DFT results

| Crystal | Space group | Case | Method | Remark | Result | experiment |
|---|---|---|---|---|---|---|
| NaBa4AuC2O10 | I-42m | at 12 GPa | DFT-r2SCAN | - | unit cell dimension a 5.730 Å; c lattice constant 14.67 Å; calculated density 6.575 g/cm3; average nearest-neighbor distance ⟨dNN⟩ 1.821 Å; mean distance d_avg of the 4 nearest atoms from the Au site 1.952 Å | - |
| SiTa | Pnma, no. 62 | under uniaxial strain of -1% in the [001] direction | DFT-r2SCAN | - | unit cell dimension a 6.420 Å; b 3.838 Å; c lattice constant 4.902 Å; calculated density 11.49 g/cm3; average nearest-neighbor distance ⟨dNN⟩ 2.484 Å; min. Ta–1NN distance 2.558 Å | - |
| BiGa2In6 | C2/m, no. 12 | - | DFT-PBEsol | - | unit cell dimension a 10.70 Å; b 4.695 Å; c lattice constant 9.765 Å; calculated density 7.750 g/cm3; average nearest-neighbor distance ⟨dNN⟩ 3.109 Å; β angle of the conventional unit cell 115.0 deg | - |
| C2N2Nb3Ti | R3m, no. 160 | - | DFT-r2SCAN | - | unit cell dimension a 3.119 Å; c lattice constant 30.64 Å | - |
| tetragonal silver indium diselenide | - | - | PBE+D3 | - | unit cell dimension a 6.113 Å; c lattice constant 11.879 Å | a = 6.102, c = 11.69 Å (chalcopyrite, 298 K) |
| Ga2TaTi4V | I4/mmm, no. 139 | under biaxial strain of -2% in the (001) plane | DFT-r2SCAN | - | unit cell dimension a 5.861 Å; c lattice constant 7.472 Å; calculated density 7.283 g/cm3; average nearest-neighbor distance ⟨dNN⟩ 2.790 Å; min. Ga–1NN distance 2.790 Å; first-shell Ga bond distance (max.) 2.930 Å | - |
| PtS4Sn | P-3m1, no. 164 | - | HSE06+D3 | - | unit cell dimension a 3.584 Å; c lattice constant 22.50 Å; calculated density 5.866 g/cm3; average nearest-neighbor distance ⟨dNN⟩ 2.461 Å | - |
| S2Se2TiW | P-6m2, no. 187 | - | r2SCAN+D3(BJ) | - | unit cell dimension a 3.315 Å; c lattice constant 12.46 Å; calculated density 6.354 g/cm3; average nearest-neighbor distance ⟨dNN⟩ 2.481 Å; min. Ti–1NN distance 2.430 Å; first-shell Ti bond distance (max.) 2.430 Å | - |
| Mn2Au3Al | P4mm | - | DFT-PBEsol | - | unit cell dimension a 3.379 Å; c lattice constant 8.366 Å; calculated density 12.65 g/cm3; average nearest-neighbor distance ⟨dNN⟩ 2.687 Å | - |
| LaYO3 | P3m1 | - | DFT-r2SCAN | - | unit cell dimension a 3.801 Å; c lattice constant 5.990 Å; calculated density 6.112 g/cm3; average nearest-neighbor distance ⟨dNN⟩ 2.329 Å; min. O–1NN distance 2.229 Å; first-shell O bond distance (max.) 3.119 Å | - |
| GaAlN2 | R-3m | - | DFT-r2SCAN | - | unit cell dimension a 2.920 Å; c lattice constant 28.66 Å; calculated density 5.871 g/cm3; average nearest-neighbor distance ⟨dNN⟩ 2.056 Å; min. Ga–1NN distance 2.086 Å; first-shell Ga bond distance (max.) 2.097 Å | - |
| PtTe4Ti | P2/m, no. 10 | - | r2SCAN+D3(BJ) | - | unit cell dimension a 6.056 Å; b 3.943 Å; c lattice constant 6.747 Å; calculated density 7.767 g/cm3; average nearest-neighbor distance ⟨dNN⟩ 2.718 Å; β angle of the conventional unit cell 90.50 deg | - |
| Ag2BeGeSeTe3 | P1, no. 1 | under biaxial strain of -1.5% in the (001) plane | DFT-HSE06 | - | unit cell dimension a 6.066 Å; b 6.161 Å; c lattice constant 7.150 Å; calculated density 5.848 g/cm3; average nearest-neighbor distance ⟨dNN⟩ 2.441 Å; min. Ag–1NN distance 2.655 Å | - |
| ordered Sn0.0625Ge0.75Si0.1875 | Pm, no. 6 | substitutional In on the Ge site (In_Ge) (site 12 of 12), substitution level 1/24 | DFT-PBEsol | - | unit cell dimension a 7.008 Å; b 3.996 Å; c lattice constant 13.52 Å; mean distance between the dopant and its 4 nearest neighbours 2.615 Å; per-atom volume change ΔV/V0 1.294 % | - |
| In5Sn3 | P4/mmm, no. 123 | - | DFT-r2SCAN | doubtful: the k-mesh, or the interpolation on it, may be too coarse | unit cell dimension a 3.519 Å; c lattice constant 17.23 Å | - |
| Hf2S4Se2Ti | Cm, no. 8 | - | HSE06+D3 | - | unit cell dimension a 18.61 Å; b 3.588 Å; c lattice constant 6.094 Å; calculated density 5.641 g/cm3; average nearest-neighbor distance ⟨dNN⟩ 2.494 Å; β angle of the conventional unit cell 90.21 deg | - |
| wulfenite (lead(II) molybdate) | I41/a, no. 88 | - | PBE+D3 | D3 may have made this false | unit cell dimension a 5.463 Å; c lattice constant 12.155 Å | a = 5.435, c = 12.11 Å (wulfenite) |
| ordered MoSi0.5Ge1.5 | Cm, no. 8 | - | DFT-r2SCAN | - | unit cell dimension a 8.738 Å; b 3.289 Å; c lattice constant 6.585 Å; calculated density 8.293 g/cm3; average nearest-neighbor distance ⟨dNN⟩ 2.632 Å; β angle of the conventional unit cell 112.1 deg | - |
| double perovskite La2LiNbO6 | - | under biaxial strain of +1% in the (001) plane | DFT-r2SCAN | - | unit cell dimension a 5.676 Å; b 5.835 Å; c lattice constant 9.685 Å; calculated density 6.030 g/cm3; average nearest-neighbor distance ⟨dNN⟩ 2.086 Å; min. Nb–1NN distance 1.987 Å | La2LiNbO6 (P21/c): a = 5.616, b = 5.767 Å (293 K, neutron powder diffraction, on the paper's own axes) |
| HfPtS6Zr | P3m1, no. 156 | - | rVV10 | - | unit cell dimension a 3.657 Å; c lattice constant 16.86 Å; calculated density 5.591 g/cm3; average nearest-neighbor distance ⟨dNN⟩ 2.529 Å | - |
| BiErPd | F-43m, no. 216 | - | DFT (LDA) | - | unit cell dimension a 6.515 Å | a = 6.595 Å (300 K, powder X-ray diffraction) |
| Ga7Ti | Fm-3m, no. 225 | - | DFT-r2SCAN | - | unit cell dimension a 8.094 Å; calculated density 6.714 g/cm3; average nearest-neighbor distance ⟨dNN⟩ 2.861 Å; min. Ga–1NN distance 2.861 Å; first-shell Ga bond distance (max.) 2.861 Å | - |
| Eu3In2P4 | Pnnm, no. 58 | - | DFT-PBE | - | unit cell dimension a 6.586 Å; b 15.990 Å; c lattice constant 4.307 Å | a = 6.699, b = 16.097, c = 4.271 Å (90 K, diffraction, on the paper's own axes) |
| C5Ta2Ti4 | C2/m, no. 12 | - | DFT-r2SCAN | - | unit cell dimension a 5.379 Å; b 9.326 Å; c lattice constant 5.348 Å; calculated density 8.062 g/cm3; average nearest-neighbor distance ⟨dNN⟩ 2.089 Å; β angle of the conventional unit cell 109.6 deg | - |
| Al3MgRh4 | Cmmm, no. 65 | under biaxial strain of +0.5% in the (001) plane | DFT-r2SCAN | - | unit cell dimension a 6.036 Å; b 12.07 Å; c lattice constant 2.980 Å; calculated density 7.908 g/cm3; average nearest-neighbor distance ⟨dNN⟩ 2.583 Å; min. Rh–1NN distance 2.568 Å | - |
| C2TaTi | P4mm, no. 99 | - | DFT-r2SCAN | - | unit cell dimension a 3.116 Å; c lattice constant 13.18 Å | - |
| BaEr2O5Zn | Pnma, no. 62 | - | revPBE+D3 | - | unit cell dimension a 12.247 Å; b 5.677 Å; c lattice constant 7.021 Å | a = 12.298, b = 5.694, c = 7.045 Å (diffraction, on the paper's own axes) |
| AuCo9Sn2 | P-3m1, no. 164 | - | DFT-PBEsol | - | unit cell dimension a 4.116 Å; c lattice constant 10.20 Å; calculated density 10.70 g/cm3; average nearest-neighbor distance ⟨dNN⟩ 2.495 Å | - |
| Fr2Ga3 | Fmmm | In substituting for Ga (5-fold site), 1 in 18 | DFT-r2SCAN | - | unit cell dimension a 8.914 Å; b 8.912 Å; c lattice constant 17.47 Å; mean distance between the dopant and its 5 nearest neighbours 2.786 Å; per-atom volume change ΔV/V0 1.223 % | - |
| Co3Sn2 | R-3m, no. 166 | - | DFT-r2SCAN | - | unit cell dimension a 5.298 Å; c lattice constant 19.44 Å | - |
| Ga2In2Se3Te | - | nanosheet | DFT-r2SCAN | - | unit cell dimension a 3.986 Å; b 6.882 Å; thickness between the outermost atoms 5.227 Å | - |
| C6Cl2N2S4 | P21/c, no. 14 | under biaxial strain of +2.4% in the (001) plane | HSE06+D3 | - | unit cell dimension a 4.080 Å; b 8.323 Å; c lattice constant 15.34 Å; calculated density 1.915 g/cm3; average nearest-neighbor distance ⟨dNN⟩ 1.480 Å; min. Cl–1NN distance 1.703 Å | C6Cl2N2S4 (P21/c): a = 3.85, b = 7.958, c = 15.528 Å (293 K, X-ray diffraction, on the paper's own axes) |